DFT results

CuMn2F9 (C2/m) by r2SCAN+U => V/N 13.8 Å³ per atom
Bi₂In₂Te₅ (P3̄m1, #164) by r2SCAN+rVV10 => V/N 32.5 Å³ per atom
YGaBAs₃ (C222₁, #20) by HSE06 => V/N 22.1 Å³ per atom
NaGaSeS (Cc) by r2SCAN+rVV10 => V/N 23.6 Å³ per atom
Ge₃C (P3m1, #156), -1.6% biaxial strain in the (10-10) plane by GFN1-xTB (tight binding) => V/N 18.4 Å³ per atom
Be₂SnGeSb₄ (I4̄, #82) by PBEsol => V/N 26.3 Å³ per atom
SrBiSe₃ (P2₁2₁2₁, #19) by r2SCAN+rVV10 => V/N 28.0 Å³ per atom
Ba₂GeO₄ (barium orthogermanate) (I4/mmm, #139) by MACE-MPA-0 (machine-learned potential) => V/N 15.4 Å³ per atom
Co₂MnSiO₆ (P2₁/c, #14) by r2SCAN+U => V/N 10.2 Å³ per atom
MgPd₈P₂ (C2/m, #12) by r²SCAN => V/N 15.0 Å³ per atom
Nb4B2SnTe (P-6m2) by r2SCAN+SOC => V/N 16.7 Å³ per atom
Sr4ZnSn (P-1) by r²SCAN => V/N 39.9 Å³ per atom
hexagonal mercury oxide, +1% uniaxial strain along [11-20] by PET-OMAD-S+D3(BJ) (machine-learned potential) => V/N 15.4 Å³ per atom; vs measured: unstrained HgO (Imm2): volume = 16.13 Å³/atom (diffraction)
Rb3NaTe2 (Ibam) by r2SCAN+rVV10 => V/N 42.2 Å³ per atom
CGeSi₃ (C2/m, #12) by r²SCAN => V/N 16.4 Å³ per atom
AlTa4S8 (R3m) by r²SCAN => V/N 19.2 Å³ per atom
NbAs₂ (niobium diarsenide) (C2/m, #12), +1.2% biaxial strain in the (001) plane by PET-OMat-S (machine-learned potential) => V/N 18.9 Å³ per atom; vs measured: unstrained NbAs2 (C2/m): volume = 18.01 Å³/atom (295 K, diffraction)
Pb₃CdTe₄ (C2/m, #12) by PET-OMAD-S (machine-learned potential) => V/N 31.7 Å³ per atom
NaAuC₂ (P4/mmm, #123) by PBEsol => V/N 17.9 Å³ per atom
RbK₂TlCl₄ (P2/m, #10) by HSE06 => V/N 33.8 Å³ per atom
AlSbO₄ (aluminum antimonate) (I4₁md, #109) by r2SCAN+rVV10 => V/N 10.2 Å³ per atom
RbHg2MnCl8 (P-1) by r2SCAN+U+rVV10 => V/N 26.0 Å³ per atom
LaPd4Al (Cmmm) by r2SCAN-L => V/N 18.4 Å³ per atom
VHf₂Pt₂S₁₀ (P3̄m1, #164) by r2SCAN+D3(BJ) => V/N 19.9 Å³ per atom